Simulation summary

We ran r²SCAN on tetragonal YNiZnGa₂ (space group I4̄m2) and found that its absorption of a small sphere in water (400 to 700 nm) is 20 μm²/μm³ and its absorption of a small sphere in water (700 to 1350 nm) is 7.1 μm²/μm³. We ran PET-OMat-S (machine-learned potential) on tetragonal ScBiSe (space group P4/nmm) and found that its highest zone-centre vibration of the computed cell is 221.4 cm⁻¹. We ran r²SCAN on BaIn2Si3O10 (space group P21/m) (at 600 K) and found that its frequency below which heat is carried in 100 nm grains (50%) is 62 cm-1 and its frequency below which heat is carried in 100 nm grains (90%) is 304 cm-1. When orthorhombic CsLiUTe₃ (space group Cmcm) is calculated with r2SCAN+rVV10, the hole mass (along a) is 0.60 m_e, the hole mass (along c) is 1.4 m_e and the hole mass (along b) is 4.2 m_e. We ran HSE on tetragonal Ba₂AlO₃Br (space group P4/nmm) and found that its mean electron mass is 0.50 electron masses. We ran vdW-DF-cx on RbFeMo2O8 (space group P-3m1) and found that its volume is 17 Å³ per atom. We ran GGA-PBEsol on lead at the lithium position (site 2 of 3) in monoclinic lithium orthoniobate (space group P2/c) (1/12 substitution) and found that its net spin moment of the cell is 1 μB and its largest spin moment on one atom is 0.424 μB. We ran HSE on tetragonal lithium zinc thiophosphate (space group I4̄) and found that its calculated band gap is 3.9 eV. Experimentally, LiZnPS4 (I-4) has an optical gap of 3.38 eV (at an unstated temperature). When orthorhombic MoNiB₂ (space group Pnma) is calculated with r²SCAN, the bulk modulus is 306 GPa. We ran r²SCAN on 8H-silicon carbide (space group P6₃mc) and found that its thermal pressure at 300 K (a) is 1.6 MPa/K, its thermal pressure at 300 K (b) is 1.6 MPa/K and its thermal pressure at 300 K (c) is 1.6 MPa/K. We ran MACE-MPA-0 (machine-learned potential) on monoclinic Cs₃RbSn₄Sb₄ (space group Cm) and found that its volume is 41 Å³ per atom. We ran r²SCAN on Mg3Ti2Al18 (space group Fd-3m) and found that its bulk modulus is 87 GPa.